DFT results

Compound & Space group & Method & Result & measured \\
\hline
Mn4 Nb5 P4 & I4/m, no. 87 & r²SCAN & distance to the convex hull 8 meV atom⁻¹; atomisation energy per atom 5.31 eV atom⁻¹; electronic DOS g(E$_F$) 0.53 per eV per atom; bare Sommerfeld coefficient 16.1 mJ/(mol K²); density ρ 7.49 g/cc & - \\
Al9 Ca1 Ni1 & P6$_3$/mmc, no. 194 & r²SCAN & distance to the convex hull 2 meV atom⁻¹; atomisation energy per atom 3.80 eV atom⁻¹; electronic DOS g(E$_F$) 0.29 per eV per atom; bare Sommerfeld coefficient 7.5 mJ/(mol K²); density ρ 2.93 g/cc & - \\
1T-tantalum(IV) selenide (TaSe2) & - & r2SCAN+rVV10 & distance to the convex hull 28 meV atom⁻¹; atomisation energy per atom 5.49 eV atom⁻¹; electronic DOS g(E$_F$) 0.53 per eV per atom; bare Sommerfeld coefficient 3.72 mJ/(mol K²); density ρ 8.49 g/cc; formation energy with SOC -0.906 eV atom⁻¹ & density = 8.569 g/cm³ (1T); TaSe2 (P63/mmc): Sommerfeld coefficient = 4.5 mJ/(mol K²) (with the Fermi surface partly gapped by charge-density waves, from the heat capacity) \\
Ag1 F12 Tl4 & I4/mmm, no. 139 & r²SCAN & distance to the convex hull 62 meV atom⁻¹; atomisation energy per atom 3.14 eV atom⁻¹; electronic DOS g(E$_F$) 0.07 per eV per atom; bare Sommerfeld coefficient 2.9 mJ/(mol K²); density ρ 6.22 g/cc; formation energy with SOC -1.826 eV atom⁻¹ & - \\
FeCo2Ni & I-4m2 & r²SCAN & distance to the convex hull 80 meV atom⁻¹; atomisation energy per atom 4.74 eV atom⁻¹; electronic DOS g(E$_F$) 0.67 per eV per atom; bare Sommerfeld coefficient 6.36 mJ/(mol K²); density ρ 8.83 g/cc & - \\
Hf3 Pt3 Zr2 & P6$_3$/mcm, no. 193 & r²SCAN & distance to the convex hull 23 meV atom⁻¹; atomisation energy per atom 6.85 eV atom⁻¹; electronic DOS g(E$_F$) 0.66 per eV per atom; bare Sommerfeld coefficient 12.48 mJ/(mol K²); density ρ 13.9 g/cc; formation energy with SOC -0.927 eV atom⁻¹ & - \\
Ba2In4Sn3Ge & P-4m2 & r²SCAN & distance to the convex hull 42 meV atom⁻¹; atomisation energy per atom 3.16 eV atom⁻¹; electronic DOS g(E$_F$) 0.34 per eV per atom; bare Sommerfeld coefficient 7.9 mJ/(mol K²); density ρ 6.31 g/cc; formation energy with SOC -0.426 eV atom⁻¹ & - \\
Ca1 Mg1 Sr1 & I4mm, no. 107 & r²SCAN & distance to the convex hull 41 meV atom⁻¹; atomisation energy per atom 1.89 eV atom⁻¹; electronic DOS g(E$_F$) 1.18 per eV per atom; bare Sommerfeld coefficient 8.34 mJ/(mol K²); density ρ 2.14 g/cc & - \\
Ba2 I1 Te1 & R-3m, no. 166 & r2SCAN+rVV10 & distance to the convex hull 0.0 meV atom⁻¹; atomisation energy per atom 3.98 eV atom⁻¹; electronic DOS g(E$_F$) 0.45 per eV per atom; bare Sommerfeld coefficient 4.20 mJ/(mol K²); density ρ 5.20 g/cc; formation energy with SOC -1.866 eV atom⁻¹ & - \\
Ba8 Cu1 N2 & C2/m, no. 12 & r2SCAN+rVV10 & distance to the convex hull 65 meV atom⁻¹; atomisation energy per atom 3.15 eV atom⁻¹; electronic DOS g(E$_F$) 0.61 per eV per atom; bare Sommerfeld coefficient 15.9 mJ/(mol K²); density ρ 3.54 g/cc & - \\
Al1 Co2 Ge2 & P-3m1, no. 164 & r²SCAN & distance to the convex hull 81 meV atom⁻¹; atomisation energy per atom 4.34 eV atom⁻¹; electronic DOS g(E$_F$) 0.34 per eV per atom; bare Sommerfeld coefficient 4.00 mJ/(mol K²); density ρ 7.28 g/cc & - \\
ordered In$_{0.5}$Al$_{0.5}$O & R-3m, no. 166 & r²SCAN & distance to the convex hull 66 meV atom⁻¹; atomisation energy per atom 5.31 eV atom⁻¹; electronic DOS g(E$_F$) 0.001 per eV per atom; bare Sommerfeld coefficient 0.006 mJ/(mol K²); density ρ 6.16 g/cc & - \\
Al1 Mo6 Ti2 & C2/m, no. 12 & r²SCAN & distance to the convex hull 85 meV atom⁻¹; atomisation energy per atom 5.32 eV atom⁻¹; electronic DOS g(E$_F$) 0.68 per eV per atom; bare Sommerfeld coefficient 14.31 mJ/(mol K²); density ρ 8.25 g/cc & - \\
Ag4 Eu1 In8 & I4/mmm, no. 139 & r²SCAN & distance to the convex hull 27 meV atom⁻¹; atomisation energy per atom 2.71 eV atom⁻¹; electronic DOS g(E$_F$) 0.31 per eV per atom; bare Sommerfeld coefficient 9.5 mJ/(mol K²); density ρ 8.44 g/cc & - \\
PaRuPH & P4/nmm & r²SCAN & distance to the convex hull 0.0 meV atom⁻¹; atomisation energy per atom 5.51 eV atom⁻¹; electronic DOS g(E$_F$) 0.55 per eV per atom; bare Sommerfeld coefficient 5.24 mJ/(mol K²); density ρ 11.01 g/cc; formation energy with SOC -0.925 eV atom⁻¹ & - \\
Co1 Pd2 & I4/mmm, no. 139 & r²SCAN & distance to the convex hull 0.0 meV atom⁻¹; atomisation energy per atom 4.33 eV atom⁻¹; electronic DOS g(E$_F$) 0.68 per eV per atom; bare Sommerfeld coefficient 4.77 mJ/(mol K²); density ρ 10.92 g/cc & - \\